Calculated properties

According to DFT-r2SCAN, PdUSb [P6$_{3}$/mmc, #194] has an occupation n_6d per U atom of 2.4, a mean energy of the filled uranium 6d states measured from the Fermi level of -2.99 eV, an occupation n_5f per U atom of 3.1, a mean energy of the filled uranium 5f states measured from the Fermi level of -0.63 eV, an occupation n_4d per Pd atom of 9.3 and a mean energy of the filled palladium 4d states measured from the Fermi level of -3.40 eV.
According to revPBE+D3, Pb$_{3}$Y$_{5}$ [P6$_{3}$/mcm, #193] has an E$_{f}$ of -0.6 eV per atom. Measurements on it find a formation enthalpy of -518.4 kJ/mol (high-temperature direct synthesis calorimetry).